DFT results

When Rh<sub>3</sub>Ta (P6<sub>3</sub>/mmc, #194) is calculated with hybrid DFT (HSE06), the V/N is 14.2 A^3/atom. When Rh3Ta (Pm-3m) is measured, the volume is 14.38 Å³/atom (diffraction).
When BeMgK<sub>2</sub>P<sub>2</sub> (Ibam, #72) is calculated with r²SCAN+rVV10, the V/N is 21.8 A^3/atom.
We ran DFT (r2SCAN) on IrSc<sub>2</sub>O<sub>5</sub> (P2/m, #10) (non-spin-polarized) and found that its V/N is 11.4 A^3/atom.
When NiPtCo (Imm2, #44) is calculated with DFT (PBEsol), the V/N is 12.1 A^3/atom.
We ran DFT (r2SCAN) on Ti<sub>3</sub>AgS<sub>6</sub> (R-3, #148) and found that its V/N is 19.6 A^3/atom.
When Cs3Np3ZrS8 (R-3m) is calculated with r²SCAN+rVV10, the V/N is 30.9 A^3/atom.
We ran DFT (r2SCAN) on PbSnAlNaO<sub>6</sub> (R3, #146) and found that its V/N is 11.7 A^3/atom.
We ran r²SCAN+rVV10 on W<sub>3</sub>MoO<sub>8</sub>F<sub>8</sub> (Imm2, #44) and found that its V/N is 12.4 A^3/atom.
We ran r²SCAN+rVV10 on Ba6SbPo2I3 (C2/m) and found that its V/N is 43.9 A^3/atom.
When K<sub>2</sub>N<sub>3</sub>Br (P4/mbm, #127) is calculated with DFT (r2SCAN), the V/N is 21.4 A^3/atom.
We ran hybrid DFT (HSE06) on In<sub>2</sub>La<sub>3</sub> (Immm, #71) and found that its V/N is 32.7 A^3/atom.
When Al<sub>2</sub>Li<sub>3</sub>La (P6/mmm, #191) (+0.5% strain applied along the [11-20] axis) is calculated with SOGGA, the V/N is 20.2 A^3/atom.
We ran DFT (r2SCAN) on Sc<sub>4</sub>GeSiC (Cmcm, #63) and found that its V/N is 18.9 A^3/atom.
When MnP-type NiSi (Pnma) (+1% uniaxial strain along [100]) is calculated with GFN1-xTB (tight binding) (remark: doubtful: it relaxed to a cell whose proportions differ from the given one's by over 8%), the V/N is 13.9 A^3/atom. Measurements on unstrained NiSi (Pnma) find a volume of 12.09 Å³/atom (diffraction).
We ran r²SCAN+rVV10 on BaCa2SnI8 (P2/m) and found that its V/N is 43.7 A^3/atom.
We ran DFT (r2SCAN) on BaGeN<sub>2</sub> (Cmce, #64) and found that its V/N is 16.6 A^3/atom.
We ran DFT (r2SCAN) on AuAgLa<sub>6</sub>O<sub>12</sub> (C2/m, #12) ((001) plane strained biaxially by -1.5%) and found that its V/N is 15.3 A^3/atom.
When ZnNi<sub>4</sub>Ca<sub>2</sub>As<sub>3</sub> (P-4m2, #115) is calculated with DFT (r2SCAN), the V/N is 15.9 A^3/atom.
When Pb4CdSe5 (R-3m) is calculated with GFN1-xTB (tight binding), the V/N is 25.8 A^3/atom.
We ran HISS on Al3Ga2Sb2As3 (Cm) (-1% biaxial strain in the (001) plane) and found that its V/N is 24.5 A^3/atom.
We ran r²SCAN+rVV10 on CsNH<sub>4</sub>O (C2/m, #12) and found that its V/N is 12.4 A^3/atom.
When Pt<sub>2</sub>TiMg (P4/mmm, #123) is calculated with SCAN+rVV10, the V/N is 14.9 A^3/atom.
We ran DFT (PBEsol) on Ga<sub>3</sub>Ag<sub>3</sub>Ca (P2<sub>1</sub>/m, #11) and found that its V/N is 18.3 A^3/atom.
We ran DFT (r2SCAN) on Sn<sub>4</sub>Ag<sub>2</sub>Pd (C2/m, #12) and found that its V/N is 22.4 A^3/atom.
We ran DFT (r2SCAN) on NiBa<sub>2</sub> (P4<sub>2</sub>/mnm, #136) and found that its V/N is 41.5 A^3/atom.
When Pt<sub>8</sub>Pd (I4/mmm, #139) is calculated with DFT (r2SCAN), the V/N is 15.3 A^3/atom.
When AuCuPdTi (I-4m2, #119) is calculated with DFT (r2SCAN), the V/N is 14.8 A^3/atom.
When BaLa8CoSi6O26 (P1) is calculated with r²SCAN+U, the V/N is 13.8 A^3/atom.
We ran r²SCAN+rVV10 on Ac<sub>2</sub>TbCs<sub>3</sub>Se<sub>6</sub> (C2/m, #12) and found that its V/N is 36.1 A^3/atom.
We ran DFT (r2SCAN) on Sr2AgAu4Zn3 (P-4m2) and found that its V/N is 21.7 A^3/atom.
We ran DFT (r2SCAN) on Y2NiAl2 (Immm) and found that its V/N is 20.9 A^3/atom.
We ran PET-OMAD-S (machine-learned potential) on MoTa<sub>3</sub> (P4/mmm, #123) and found that its V/N is 17.0 A^3/atom.